Task: estimate the r2SCAN result for Mn₃Pd₄Ga (I4/mmm).
Answer: magnetisation μ0M 0.46 T and spin polarization at EF 30 %

Q: What does HSE06 give for LiC₂O₂ (C2/m)?
A: The lattice parameter a is 7.316 angstrom, the b-axis lattice constant is 9.505 angstrom, the length of lattice vector c is 3.349 angstrom, the crystal density is 1.855 g/cm3, the ⟨dNN⟩ is 1.386 angstrom and the conventional unit-cell parameter β is 104.5 °.
Experiment gives LiC2O2 (C2/m) a = 7.107, b = 9.563, c = 3.297 Å (295 K, X-ray powder diffraction, on the paper's own axes).

Task: estimate the HSE06 result for YSi2 (P6/mmm) (+3.6% uniaxial strain along [1-100]).
Answer: theoretical band gap 0.00 eV
In experiments on unstrained YSi2 (phase not stated), the band gap is 0 eV (metallic, no gap).

Task: estimate the r2SCAN result for ZnInGaSeS₃ (P1) (remark: signs depend on the cell's orientation).
Answer: linear EO (Pockels) coefficient r13 -0.39 pm/V, linear EO (Pockels) coefficient r32 0.28 pm/V, linear EO (Pockels) coefficient r23 0.26 pm/V, linear EO (Pockels) coefficient r42 0.25 pm/V, linear EO (Pockels) coefficient r11 0.24 pm/V and linear EO (Pockels) coefficient r12 -0.20 pm/V

Task: estimate the r2SCAN result for CaMg₄Zn₂ (R-3m).
Answer: V/N 22.3 Å3/atom

Task: estimate the r²SCAN+U result for K₂Mn(OH)₆ (R-3).
Answer: H 1s orbital occupancy per atom 0.3 and centre of gravity of the occupied H 1s states with respect to the top of the valence band -4.97 eV

Task: estimate the r2SCAN result for LaAu4Ge2 (Cmmm).
Answer: electric field gradient Vzz at La -2.99 ×10²¹ V/m², EFG asymmetry parameter η at the La site 0.18, absolute value of eQV_zz/h at the lanthanum nucleus 14.9 MHz, highest-frequency La NQR line 3.18 MHz, electric field gradient Vzz at Ge 6.14 ×10²¹ V/m² and EFG asymmetry parameter η at the Ge site 0.06

Q: What does r2SCAN give for IrPt₂Al₂ (P-3m1) (at 10 GPa)?
A: The lattice parameter a is 4.049 angstrom, the length of lattice vector c is 5.090 angstrom, the crystal density is 14.62 g/cm3, the ⟨dNN⟩ is 2.479 angstrom, the shortest Al–neighbor distance in the first coordination shell is 2.472 angstrom and the longest Al–X distance (X = first-shell neighbor) is 2.948 angstrom.

Q: What does r²SCAN+rVV10 give for the δ-NbN(100)/cubic NbRuSb(100) interface?
A: The shortest film–substrate distance is 2.02 angstrom and the interface dipole is -0.612 eV.

Q: What does r2SCAN give for KNb₃O₆(TeO₃)₂ (Pbcm)?
A: The me* is 1.50 m_e.

Task: estimate the r2SCAN result for TiAuB (Cmcm).
Answer: Ti 3d orbital occupancy per atom 2.9, centroid of the occupied Ti 3d PDOS (EF = 0) -2.50 eV, Au 5d orbital occupancy per atom 9.6, centroid of the occupied Au 5d PDOS (EF = 0) -5.19 eV, B 2p orbital occupancy per atom 2.7 and centroid of the occupied B 2p PDOS (EF = 0) -4.49 eV

Task: estimate the r²SCAN+rVV10 with HSE06 band edges result for the monoclinic Y₂GeO₅(20-1)/cubic Si(110) interface.
Answer: valence band offset Ev(Y₂GeO₅) − Ev(Si) -3.93 eV and conduction band offset Ec(Y₂GeO₅) − Ec(Si) 0.81 eV

Task: estimate the r2SCAN result for TiNb₆In₂ (C2/m).
Answer: DOS(EF) 0.78 per eV per atom

Q: What does HSE06 + spin-orbit coupling give for Ge₃Te₂Se (P-3m1)?
A: The thermoelectric power of the undoped crystal at room temperature is 285 μV K⁻¹ and the thermoelectric power of the undoped crystal at 600 K is 159 μV K⁻¹.

Q: What does GFN1-xTB (tight binding) give for 1T-NbSe₂ (P-3m1) (remark: without LO-TO splitting)?
A: The highest Γ-point phonon frequency is 274 cm^-1.

Task: estimate the MACE-MPA-0 (machine-learned potential) result for FeCd₂Al₃Ga₃ (P-62m).
Answer: V/N 17.5 Å3/atom

Task: estimate the PBEsol result for the (11-20) surface of SrHOBr (P63mc) (4.1 Å film).
Answer: surface electron affinity 1.97 eV

Q: What does HSE06+D3 give for zincblende MgS?
A: The theoretical smallest valence-to-conduction band separation at the same k-point is 4.73 eV, the crystal density is 2.14 g/cm3 and the ΔE vs. competing phases is 116 meV/atom.
In experiments on MgS (cubic, Fm-3m), the density is 2.68 g/cm³ (theoretical density).

Q: What does r2SCAN give for BaPtZn2 (R-3m)?
A: The DOS at the Fermi level (SOC included) is 0.46 per eV per atom.

Q: What does r2SCAN give for Ce₇BiO₁₆ (Fm-3m)?
A: The magnetic moment is 0.00 Bohr magnetons per atom.

Task: estimate the r²SCAN+rVV10 result for Mg₂CdF₆ (Pbcn).
Answer: V/N 11.6 Å3/atom

Task: estimate the rMS-RPBEl result for TiTaNbC₃ (Imm2).
Answer: V/N 10.9 Å3/atom

Task: estimate the r²SCAN+rVV10 with HSE06 band edges result for iodine replacing selenium in CsSnSe₃ (P-1) (site 2i at 0.34 0.21 0.95).
Answer: unpaired electron number in the q = +1 state 0.00, unpaired electron number in the q = 0 state 1 and unpaired electron number in the q = -1 state 0.00

Task: estimate the r2SCAN result for a (001)-oriented ordered Cu₂Hg₀.₆Zn₀.₄SnS₄ surface (C2).
Answer: surface ionization energy 5.09 eV